Computed values

| formula | symmetry | lab value | method | result |
|---|---|---|---|---|
| Ca2Ru3O8 | C2/m | - | r2SCAN and HSE06 | high-frequency dielectric constant 5.38; ionic dielectric constant ε$_{ion}$ 9.06; refractive index (RI) 2.32; Δn 0.680; sub-gap reflectivity R 0.158; electronic part of the polarisability (α$_{el}$) 23.6 Å³ per formula unit |
| BaBiO$_2$(NO$_3$) | Cm, no. 8 | - | r2SCAN meta-GGA | high-frequency dielectric constant 3.38; refractive index (RI) 1.84; Δn 0.110; sub-gap reflectivity R 0.087; electronic part of the polarisability (α$_{el}$) 14.1 Å³ per formula unit; ω$_{LO}$,max 1478 cm-1 |
| CsAlF$_4$ | P-62m, no. 189 | - | HSE06 hybrid DFT | high-frequency dielectric constant 2.05; refractive index (RI) 1.43; Δn 0.023; sub-gap reflectivity R 0.032; electronic part of the polarisability (α$_{el}$) 5.95 Å³ per formula unit |
| Ca$_3$P$_2$ | C2/m, no. 12 | - | HSE06 hybrid DFT | high-frequency dielectric constant 6.12; refractive index (RI) 2.47; Δn 0.072; sub-gap reflectivity R 0.180; electronic part of the polarisability (α$_{el}$) 20.3 Å³ per formula unit |
| K$_2$ScSi$_4$O$_{10}$F | I4/m, no. 87 | - | HSE06 hybrid DFT | high-frequency dielectric constant 2.39; refractive index (RI) 1.54; Δn 0.023; sub-gap reflectivity R 0.046; electronic part of the polarisability (α$_{el}$) 19.4 Å³ per formula unit |
| Bi2TeO6 | Cmce | - | HSE06 hybrid DFT | high-frequency dielectric constant 5.13; refractive index (RI) 2.27; Δn 0.102; sub-gap reflectivity R 0.150; electronic part of the polarisability (α$_{el}$) 16.7 Å³ per formula unit |
| delta-BiB$_3$O$_6$ | - | BiB3O6 (C2): refractive index 1.919 (single crystal, greatest principal value); BiB3O6 (monoclinic, C2): electronic permittivity 3.3 (single crystal, along c, 300 K, polarized IR reflectivity) | r2SCAN meta-GGA | high-frequency dielectric constant 4.15; ionic dielectric constant ε$_{ion}$ 15.9; refractive index (RI) 2.04; Δn 0.056; sub-gap reflectivity R 0.117; electronic part of the polarisability (α$_{el}$) 10.8 Å³ per formula unit |
| CaFe$_3$O$_5$ | Cmcm, no. 63 | - | r2SCAN+U and HSE06 | high-frequency dielectric constant 5.37; ionic dielectric constant ε$_{ion}$ 16.8; refractive index (RI) 2.32; Δn 0.043; sub-gap reflectivity R 0.158; electronic part of the polarisability (α$_{el}$) 13.7 Å³ per formula unit |
| Na$_4$InO$_2$F$_3$ | R-3m, no. 166 | - | r2SCAN meta-GGA | high-frequency dielectric constant 2.48; min. optical phonon freq. (Γ point) 71 cm-1; maximum zone-center phonon frequency with LO-TO splitting 535 cm-1 |
| Cs$_3$PtH$_5$ | P4/mbm, no. 127 | - | r2SCAN meta-GGA | high-frequency dielectric constant 3.22; ionic dielectric constant ε$_{ion}$ 7.27; refractive index (RI) 1.79; Δn 0.054; sub-gap reflectivity R 0.081; electronic part of the polarisability (α$_{el}$) 21.0 Å³ per formula unit |
| AgMgVO$_4$ | I-4, no. 82 | - | r2SCAN meta-GGA | high-frequency dielectric constant 3.42; ionic dielectric constant ε$_{ion}$ 3.41; refractive index (RI) 1.85; Δn 0.085; sub-gap reflectivity R 0.089; electronic part of the polarisability (α$_{el}$) 11.5 Å³ per formula unit |
| BaCaTi$_2$O$_6$ | Amm2, no. 38 | - | HSE06 hybrid DFT | high-frequency dielectric constant 4.80; min. optical phonon freq. (Γ point) 31 cm-1; maximum zone-center phonon frequency with LO-TO splitting 849 cm-1 |